Computed values

r²SCAN+SOC predicts that beta-RbCuC2 has a valence spin splitting of 0.00 meV, a valence spin splitting coefficient α of 0.00 eV Å, a conduction spin splitting of 0.00 meV and a conduction spin splitting coefficient α of 0.00 eV Å.
r²SCAN+rVV10 predicts that Ca3GaAs3 (space group P63/m, No. 176) has an elastic constant (C11) of 80.6 GPa, an elastic constant (C12) of 31.9 GPa, an elastic constant (C13) of 16.1 GPa, an elastic constant (C33) of 97.4 GPa and an elastic constant (C44) of 19.4 GPa.
DFT-r2SCAN predicts that MnInTiSe3 (space group P21/m, No. 11) has a bulk modulus of 30 GPa.
HISS predicts that a neutral missing Ge atom (V_Ge) (site 8 of 8) in Sn3SiGe4 (space group Cm, No. 8) (48 atoms per supercell) (remark: doubtful: a label or description may not fit the structure that was computed) has a density of states within about 0.4 eV of the Fermi level of 0.109 states/eV per atom.
DFT-r2SCAN predicts that SrMg2Rh2B (space group P4/mmm) has a daylight through a 10 nm film of 41 %, a width of hyperbolic range of 0.00 eV and a mean interband ε2 from 800 to 2500 nm of 17.
r²SCAN+rVV10 predicts that IrIn4S2 (space group C2/m, No. 12) has a colour CIELAB (L*) of 65, a colour CIELAB (a*) of 1, a colour CIELAB (b*) of -2 and a colour CIELAB (C*) of 2.
DFT-r2SCAN gives La2AlWN5 (space group I4mm, No. 107) a net moment of 0.00 μB/atom.
DFT-r2SCAN gives Fe3Al (space group Fm-3m) an energy of formation of -0.14 eV/atom. Measurements on it find a formation enthalpy of -78 kJ/mol (assessed experimental data).
DFT-r2SCAN gives MoSi2-type Hf2Cu an energy of formation of -0.16 eV/atom.
r²SCAN+rVV10 predicts that In2HfI6 (space group R-3, No. 148) has a theoretical band gap of 1.98 eV.
DFT-r2SCAN predicts that Dy3GaS6 (space group Cmc21, No. 36) has a rms displacement along one axis at 298 K (Dy) of 0.086 Å, a rms displacement along one axis at 298 K (Ga) of 0.090 Å and a rms displacement along one axis at 298 K (S) of 0.090 Å.
r²SCAN with HSE06 band edges gives Cd vacancy in Na3Cd2AsO6 (space group C2/m) (in the growth that favours it most) a formation energy with Fermi level at valence band top (charge +1) of 2.68 eV, a formation energy with Fermi level at valence band top (charge -1) of 4.02 eV and a formation energy with Fermi level at valence band top (charge -2) of 5.79 eV.